Crystal & Symmetry & System & measured & Functional & Remark & Result \\
\hline
L21 Au2InPr & - & - & volume 21.95 Å³/atom (diffraction) & PBEsol & - & V/N 21.4 A^3/atom \\
PbS5Sn4 & R-3m, rhombohedral & - & PbS5Sn4 (montesite): density 5.66 g/cm³ (natural, massive; species status uncertain) & PBEsol & - & cell parameter a 4.082 Å; lattice constant c 50.01 Å; D_calc 5.814 g/cm^3; average distance from each atom to its closest neighbor 2.878 Å; shortest Sn–neighbor distance in the first coordination shell 2.868 Å; longest Sn–X distance (X = first-shell neighbor) 2.877 Å \\
ordered MgSe0.5S0.5 & R-3m, rhombohedral & S-on-Se antisite defect (S_Se), in the growth that favours it most & - & r2SCAN with HSE06 band edges & - & ΔE_f(q = 0) with the Fermi energy at the VBM 0.08 eV \\
B4CrDy & Pbam, orthorhombic & (211) face, terminated by B4CrDy over B4CrDy & - & r2SCAN & - & scalar surface stress ½ Tr f (positive if tensile) 1.4 N/m \\
BiSnZr & P4/nmm, tetragonal & - & - & r2SCAN+rVV10 & - & imaginary dielectric function ε_2 (interband only) at 3 eV 23; imaginary dielectric function ε_2 (interband only) at 5 eV 10 \\
Y2TeO6 & P21/c & at 600 K & - & r2SCAN & - & lattice thermal conductivity along the a axis within a single 100 nm grain 2.2 W m-1 K-1; grain-interior phonon thermal conductivity parallel to b at 100 nm grain size 2.1 W m-1 K-1; intragranular κ_lat along the c axis (grain size 100 nm) 1.3 W m-1 K-1 \\
Ba7O24SrTi8 & I4mm, tetragonal & - & - & r2SCAN & - & NLO coefficient d_powder 12.4 pm/V; d_max for E(2ω) ∥ E(ω) 14.8 pm/V; nonlinear optical Miller delta δ_M 0.140 pm/V \\
AgCuSiTe4Zn & I-4, tetragonal & - & - & r2SCAN+rVV10 & - & electron effective mass m_n* (density of states) 0.22 m_e; 300 K effective density of conduction-band states N_C 2.5e+18 per cm³; spacing of the two lowest CBs 0.90 eV; valence-band hole effective mass 0.43 m_e; density-of-states mass m_d* for holes 0.95 m_e; effective DOS N_v (T = 300 K) 2.3e+19 per cm³ \\
AsGa4PSb2 & Amm2, orthorhombic & at 1.5 GPa & - & HSE06 & - & cell parameter a 4.104 Å; unit-cell parameter b 8.209 Å; lattice constant c 11.64 Å; D_calc 5.319 g/cm^3; average distance from each atom to its closest neighbor 2.466 Å; shortest Ga–neighbor distance in the first coordination shell 2.407 Å \\
F6HfMn & Fm-3m, cubic & neutral Mn vacancy (V_Mn), 32-atom cell, from the pure elements & - & r2SCAN+rVV10 & doubtful: it includes the strain energy of another functional's geometry & ΔE_f 8.07 eV \\
BaLaMn2S5 & P4/mmm & - & - & r2SCAN & - & heat of formation -1.75 eV/atom \\
P-62m TaN(11-20) on Fm-3m TiC(100) & - & - & - & r2SCAN+rVV10 & - & shortest film–substrate distance 1.42 Å \\
S2Ti & C2/m, monoclinic & on the lattice of ZrS2 & unstrained S2Ti (C6, P-3m1): optical gap 0.7 eV (298 K, Ti1+xS2, x near 0) & GW (G₀W₀@r2SCAN) & - & theoretical band gap E_g 1.10 eV \\
B12LaMg & P4/mmm, tetragonal & - & - & r2SCAN & - & imaginary dielectric function ε_2 (interband only) at 3 eV 8.1; imaginary dielectric function ε_2 (interband only) at 5 eV 9.6 \\
Nb2O9Pb4 & P63/m, hexagonal & - & - & SevenNet-l3i5 (machine-learned potential) & - & Hill-averaged shear modulus G_H 14.65 GPa; VRH-averaged elastic modulus E 41.44 GPa; elastic constant C11 128.6 GPa; elastic constant C12 90.80 GPa; elastic constant C13 56.02 GPa; elastic constant C33 93.47 GPa \\
Mg2Sr & Imma, orthorhombic & - & - & r2SCAN & - & principal EFG component V_zz at the Sr site 2.18 ×10²¹ V/m²; quadrupole asymmetry parameter for strontium 0.67; absolute value of eQV_zz/h at the strontium nucleus 16.1 MHz; highest nuclear quadrupole resonance frequency of strontium 2.58 MHz; principal EFG component V_zz at the Mg site -0.45 ×10²¹ V/m²; quadrupole asymmetry parameter for magnesium 0.83 \\
GaAs(110) on CoF2(100) & - & - & - & r2SCAN+rVV10 & - & work of separation per unit area 0.742 J m-2; shortest film–substrate distance 1.91 Å; interface dipole barrier -0.628 eV \\
NiPdTi2 & Pm, monoclinic & - & - & r2SCAN & - & absolute value of eQV_zz/h at the palladium nucleus 14.4 MHz; highest nuclear quadrupole resonance frequency of palladium 4.02 MHz \\
PbHfO3/Ca0.5Pb0.5SnO3 on Ca0.5Pb0.5SnO3(001) & - & - & - & a dielectric-dependent hybrid + SOC & - & ΔE_v (PbHfO3 relative to Ca0.5Pb0.5SnO3) 0.019 eV; theoretical band gap of PbHfO3 3.087 eV; theoretical band gap of Ca0.5Pb0.5SnO3 3.340 eV \\
Pt(100) on ZnAs2(100) & - & - & - & r2SCAN+rVV10 & this method failed a lab check: work of separation & work of separation per unit area 2.75 J m-2 \\
ScGa2 on InGaAs2(001) & - & - & - & r2SCAN with HSE06 band edges & this method failed its lab check & barrier height Φ_Bn -0.22 eV; barrier height Φ_Bp 0.74 eV \\
Cu2O3Sr & Cmmm, orthorhombic & - & - & r2SCAN & - & magnetic transition temperature from mean-field theory (MFT) 479 K; Curie–Weiss θ -316 K \\
CoNiPd4 & Cmmm, orthorhombic & - & - & r2SCAN & - & R at λ = 450 nm 64 %; R at λ = 550 nm 69 %; R at λ = 633 nm 70 %; R at λ = 650 nm 70 % \\
BrFeHO & C2/m, monoclinic & - & - & r2SCAN+U+rVV10 & - & 4p orbital population per Br atom (occupied states) 5.6; mean energy of the filled bromine 4p states measured from the valence band edge -2.45 eV \\